Calculated properties

Formula & Space group & Functional & Volume [Å³/atom] & experimental value \\
\hline
B19 TiPt & - & r²SCAN+rVV10 & 15.3 & TiPt (Pm-3m): volume = 16.26 Å³/atom (diffraction) \\
NaAu2Al & P63/mmc & r²SCAN+rVV10 & 18.8 & - \\
dhcp Ag & - & optB86b-vdW & 17.1 & volume = 18.04 Å³/atom (diffraction) \\
CaGe2 & I4/mmm & PBE & 25.6 & - \\
Na$_{2}$ZnSnSe$_{4}$ & I-4, #82 & r²SCAN+rVV10 & 27.5 & - \\
HfRuNiSi$_{2}$ & I-4m2, #119 & PBE & 14.5 & - \\
L12 Pd$_{3}$Sn & Pm-3m, #221 & PET-OMAD-S (machine-learned potential) & 15.7 & volume = 15.71 Å³/atom (diffraction) \\
Li$_{3}$BO$_{3}$ & Pnma, #62 & r²SCAN+rVV10 & 9.1 & Li3BO3 (P21/c): volume = 8.74 Å³/atom (diffraction) \\